According to DFT (r2SCAN), La4Zn3Si (P4/mmm) has an E above hull of 78 meV/atom, an E_coh of 3.49 eV atom⁻¹, a D(EF) of 0.95 per eV per atom, a Sommerfeld constant without mass enhancement of 17.92 mJ/(mol K²) and a calculated density of 6.13 g cm⁻³.
According to DFT (r2SCAN), BaPd3Ag2 (P6/mmm) has an E above hull of 4 meV/atom, an E_coh of 3.72 eV atom⁻¹, a D(EF) of 0.33 per eV per atom, a Sommerfeld constant without mass enhancement of 4.74 mJ/(mol K²) and a calculated density of 9.10 g cm⁻³.
According to DFT (r2SCAN), HfTa4Nb (P-3m1) has an E above hull of 83 meV/atom, an E_coh of 7.36 eV atom⁻¹, a D(EF) of 1.38 per eV per atom, a Sommerfeld constant without mass enhancement of 19.50 mJ/(mol K²), a calculated density of 14.81 g cm⁻³ and an E_form (SOC) of 0.075 eV atom⁻¹.
At the DFT (r2SCAN) level, Ca2Ni2Rh3B4 (Fmmm) shows an E above hull of 28 meV/atom, an E_coh of 5.52 eV atom⁻¹, a D(EF) of 0.33 per eV per atom, a Sommerfeld constant without mass enhancement of 8.6 mJ/(mol K²) and a calculated density of 6.37 g cm⁻³.
According to r2SCAN+rVV10, SrLaCu2 (R3m) has an E above hull of 86 meV/atom, an E_coh of 3.65 eV atom⁻¹, a D(EF) of 0.90 per eV per atom, a Sommerfeld constant without mass enhancement of 8.48 mJ/(mol K²) and a calculated density of 5.06 g cm⁻³.
At the DFT (r2SCAN) level, NiPt (P-1) shows an E above hull of 43 meV/atom, an E_coh of 5.26 eV atom⁻¹, a D(EF) of 0.89 per eV per atom, a Sommerfeld constant without mass enhancement of 4.20 mJ/(mol K²), a calculated density of 15.9 g cm⁻³ and an E_form (SOC) of -0.082 eV atom⁻¹. In experiments on NiPt (P4/mmm), the formation enthalpy is -19 kJ/mol (298 K, calorimetry). In experiments on Pt0.5Ni0.5 (alloy, disordered fcc, Fm-3m), the Sommerfeld coefficient is 12.81 mJ/(mol K²) (polycrystal, disordered, low-temperature specific heat).
At the DFT (r2SCAN) level, Nb3VRu2 (Cmmm) shows an E above hull of 16 meV/atom, an E_coh of 6.38 eV atom⁻¹, a D(EF) of 0.43 per eV per atom, a Sommerfeld constant without mass enhancement of 6.06 mJ/(mol K²) and a calculated density of 9.41 g cm⁻³.
According to DFT (r2SCAN), VMnCoAl (P4mm) has an E above hull of 127 meV/atom, an E_coh of 4.33 eV atom⁻¹, a D(EF) of 0.30 per eV per atom, a Sommerfeld constant without mass enhancement of 2.84 mJ/(mol K²) and a calculated density of 6.77 g cm⁻³.
At the r2SCAN+U level, CuNi3O6 (Cmmm) shows an E above hull of 144 meV/atom, a D(EF) of 0.12 per eV per atom, a Sommerfeld constant without mass enhancement of 2.9 mJ/(mol K²) and a calculated density of 6.06 g cm⁻³.
At the DFT (r2SCAN) level, ordered Y3CSe0.5S1.5 (C2/m) shows an E above hull of 25 meV/atom, an E_coh of 6.04 eV atom⁻¹, a D(EF) of 0.27 per eV per atom, a Sommerfeld constant without mass enhancement of 3.84 mJ/(mol K²) and a calculated density of 5.01 g cm⁻³.
According to DFT (r2SCAN), La3Rh7Au2 (R-3m) has an E above hull of 0.0 meV/atom, an E_coh of 5.34 eV atom⁻¹, a D(EF) of 0.61 per eV per atom, a Sommerfeld constant without mass enhancement of 17.4 mJ/(mol K²), a calculated density of 11.34 g cm⁻³ and an E_form (SOC) of -0.616 eV atom⁻¹.
At the DFT (r2SCAN) level, HfCoNiIn (F-43m) shows an E above hull of 0.0 meV/atom, an E_coh of 4.91 eV atom⁻¹, a D(EF) of 0.24 per eV per atom, a Sommerfeld constant without mass enhancement of 2.32 mJ/(mol K²), a calculated density of 11.13 g cm⁻³ and an E_form (SOC) of -0.378 eV atom⁻¹.
According to DFT (r2SCAN), SrPtSn2 (P2_1/m) has an E above hull of 0.0 meV/atom, an E_coh of 4.31 eV atom⁻¹, a D(EF) of 0.40 per eV per atom, a Sommerfeld constant without mass enhancement of 3.72 mJ/(mol K²), a calculated density of 8.22 g cm⁻³ and an E_form (SOC) of -0.795 eV atom⁻¹.
According to DFT (r2SCAN), HfPd2Ga2 (Pmmn) has an E above hull of 103 meV/atom, an E_coh of 4.66 eV atom⁻¹, a D(EF) of 0.42 per eV per atom, a Sommerfeld constant without mass enhancement of 4.95 mJ/(mol K²), a calculated density of 10.85 g cm⁻³ and an E_form (SOC) of -0.607 eV atom⁻¹.
According to DFT (r2SCAN), CeCo4B4-type YRh4B4 has an E above hull of 19 meV/atom, an E_coh of 6.27 eV atom⁻¹, a D(EF) of 0.47 per eV per atom, a Sommerfeld constant without mass enhancement of 9.99 mJ/(mol K²) and a calculated density of 8.64 g cm⁻³. Measurements on YRh4B4 (P42/nmc) find a Sommerfeld coefficient of 27.99 mJ/(mol K²) (CeCo4B4 type, heat capacity).
At the DFT (r2SCAN) level, Ca3Pd7Ga4 (C2/m) shows an E above hull of 37 meV/atom, an E_coh of 4.09 eV atom⁻¹, a D(EF) of 0.27 per eV per atom, a Sommerfeld constant without mass enhancement of 8.8 mJ/(mol K²) and a calculated density of 7.58 g cm⁻³.